First-principles data

Task: estimate the DFT-r2SCAN result for Ba6SrCa2 (No. 69).
Answer: cell volume per atom 60.7 Å^3/atom

Q: What does TM give for VRhSb (No. 216) (at 7.5 GPa)?
A: The cell volume per atom is 17.4 Å^3/atom.

Task: estimate the r2SCAN+rVV10 result for HgZn2Se3 (Cc).
Answer: cell volume per atom 24.4 Å^3/atom

Q: What does DFT (LDA) give for Ca3Sn2PbSe6 (C2/m)?
A: The cell volume per atom is 25.9 Å^3/atom.

Task: estimate the r2SCAN+U result for Li2TlCeBr6 (No. 146).
Answer: cell volume per atom 30.6 Å^3/atom

Q: What does DFT-PBEsol give for TiNbSi (No. 107)?
A: The cell volume per atom is 15.5 Å^3/atom.

Q: What does DFT-r2SCAN give for ScGa2AlS6 (No. 15)?
A: The cell volume per atom is 20.1 Å^3/atom.

Q: What does DFT-r2SCAN give for ZrMn2FeRh4Ga2 (No. 12)?
A: The cell volume per atom is 14.4 Å^3/atom.

Q: What does r2SCAN+rVV10 give for Sr6As2PS (P21/c)?
A: The cell volume per atom is 32.7 Å^3/atom.

Q: What does DFT-HSE06 give for Cs2BiSbS4 (No. 160) (2 + 2 superlattice)?
A: The cell volume per atom is 29.9 Å^3/atom.

Task: estimate the PET-OMat-S (machine-learned potential) result for Ba2CrNbO6 (No. 225) (+1.6% uniaxial strain along [111]) (remark: not the ground state).
Answer: cell volume per atom 13.8 Å^3/atom

Q: What does DFT-r2SCAN give for LiTaB3 (No. 191)?
A: The cell volume per atom is 10.5 Å^3/atom.

Task: estimate the r2SCANh result for Ga2Si2O7 (P21/c).
Answer: cell volume per atom 10.9 Å^3/atom

Q: What does DFT-r2SCAN give for Cu11Zn (P2/m)?
A: The cell volume per atom is 11.6 Å^3/atom.

Q: What does r2SCAN+rVV10 give for CsDyZnSe3 (No. 63)?
A: The cell volume per atom is 29.5 Å^3/atom.
In the lab, it shows a volume of 29.59 Å³/atom (153 K, diffraction).

Task: estimate the r2SCAN+rVV10 result for Tl2P2S6 (Immm).
Answer: cell volume per atom 24.2 Å^3/atom
In experiments on it, the volume is 24.65 Å³/atom (diffraction).

Task: estimate the r2SCAN+rVV10 result for NbBS (No. 164).
Answer: cell volume per atom 14.1 Å^3/atom

Q: What does r2SCAN+rVV10 give for Cs2CoAt4 (P21/m)?
A: The cell volume per atom is 47.6 Å^3/atom.

Task: estimate the DFT-r2SCAN result for HfTa3N6 (P21/m).
Answer: cell volume per atom 10.9 Å^3/atom

Task: estimate the PBEsol0+SOC result for Al4GeHfO10 (No. 38) (at 10 GPa).
Answer: cell volume per atom 9.8 Å^3/atom

Q: What does DFT-r2SCAN give for Fe2P3Se (No. 6)?
A: The cell volume per atom is 13.7 Å^3/atom.

Task: estimate the r2SCAN+U result for Li3Cr2VO6 (No. 12).
Answer: cell volume per atom 8.8 Å^3/atom

Q: What does r2SCANh give for Tl2TeBr6 (No. 128)?
A: The cell volume per atom is 33.9 Å^3/atom.
In the lab, it shows a volume of 33.10 Å³/atom (diffraction).

Q: What does DFT-r2SCAN give for Na2PbSe2O8 (No. 166)?
A: The cell volume per atom is 13.7 Å^3/atom.

Task: estimate the DFT-r2SCAN result for BaAg2TiS4 (No. 23).
Answer: cell volume per atom 24.2 Å^3/atom

Task: estimate the r2SCAN+rVV10 result for a random substitutional alloy of Sn0.762Cr0.238Se2 (No. 164).
Answer: cell volume per atom 24.4 Å^3/atom

Task: estimate the r2SCAN+SOC result for Co2RhNi3Mg6 (No. 71) (+2% biaxial strain in the (001) plane).
Answer: cell volume per atom 14.1 Å^3/atom

Q: What does DFT-r2SCAN give for CaHf2ZrN4 (No. 11)?
A: The cell volume per atom is 12.3 Å^3/atom.

Task: estimate the PET-OMat-S+D3(BJ) (machine-learned potential) result for CuPt-type In0.5Al0.5P (-3% biaxial strain in the (0001) plane).
Answer: cell volume per atom 21.8 Å^3/atom

Q: What does r2SCAN+rVV10 give for SbI3 (P-31m)?
A: The cell volume per atom is 41.3 Å^3/atom.
Experiment gives SbI3 (R-3) a volume of 42.20 Å³/atom (diffraction).

Task: estimate the SevenNet-0 (machine-learned potential) result for PtRuGeSi (No. 6) (remark: doubtful: it relaxed to a cell whose proportions differ from the given one's by over 8%).
Answer: cell volume per atom 15.5 Å^3/atom

Q: What does DFT-HSE06 give for AgInTeS (No. 9)?
A: The cell volume per atom is 29.1 Å^3/atom.